BEEF-vdW run on La2PdCu (space group Fm-3m) finished: Hill-averaged Poisson ratio = 0.368, vL (polycrystal) = 3.345 km s⁻¹, vt (polycrystal) = 1.530 km s⁻¹, Debye characteristic temperature from elastic data = 174.7 K
DFT (PBEsol) run on CaS₃Si (space group Pm-3m) finished: Hill-averaged Poisson ratio = 0.271, vL (polycrystal) = 6.819 km s⁻¹, vt (polycrystal) = 3.822 km s⁻¹, Debye characteristic temperature from elastic data = 472.0 K
rev-vdW-DF2 run on ordered W₀.₅Mo₀.₅ (space group Fd-3m) finished: Hill-averaged Poisson ratio = 0.295, vL (polycrystal) = 5.681 km s⁻¹, vt (polycrystal) = 3.063 km s⁻¹, Debye characteristic temperature from elastic data = 405.2 K
DFT (r2SCAN) run on Cl₃KNi (space group Pm-3m), lattice fixed to that of KHgCl₃ finished: Hill-averaged Poisson ratio = 0.149, vL (polycrystal) = 3.071 km s⁻¹, vt (polycrystal) = 1.972 km s⁻¹, Debye characteristic temperature from elastic data = 209.3 K
MEAM (force field) run on Co₂Fe₃Mn₂ (space group Cm) finished: Hill-averaged Poisson ratio = 0.379, vL (polycrystal) = 5.162 km s⁻¹, vt (polycrystal) = 2.282 km s⁻¹, Debye characteristic temperature from elastic data = 337.8 K
DFT (r2SCAN) run on UTi2 (space group Fd-3m) finished: Hill-averaged Poisson ratio = 0.363, vL (polycrystal) = 3.796 km s⁻¹, vt (polycrystal) = 1.762 km s⁻¹, Debye characteristic temperature from elastic data = 223.6 K
hybrid DFT (HSE06) run on Pd7Ag (space group Fm-3m) finished: Hill-averaged Poisson ratio = 0.414, vL (polycrystal) = 4.141 km s⁻¹, vt (polycrystal) = 1.587 km s⁻¹, Debye characteristic temperature from elastic data = 216.1 K
DFT (r2SCAN) run on ε-FeSi (space group P2₁3) finished: Hill-averaged Poisson ratio = 0.220, vL (polycrystal) = 8.465 km s⁻¹, vt (polycrystal) = 5.072 km s⁻¹, Debye characteristic temperature from elastic data = 758.8 K; vs measured: Debye temperature = 680 K (single crystal, from elastic constants, from measured low-temperature elastic constants)
hybrid DFT (HSE06) run on Rh₇Ta (space group Fm-3m) finished: Hill-averaged Poisson ratio = 0.254, vL (polycrystal) = 6.214 km s⁻¹, vt (polycrystal) = 3.568 km s⁻¹, Debye characteristic temperature from elastic data = 490.8 K
WC run on AuSbSr₂ (space group Fm-3m) finished: Hill-averaged Poisson ratio = 0.253, vL (polycrystal) = 3.334 km s⁻¹, vt (polycrystal) = 1.917 km s⁻¹, Debye characteristic temperature from elastic data = 205.4 K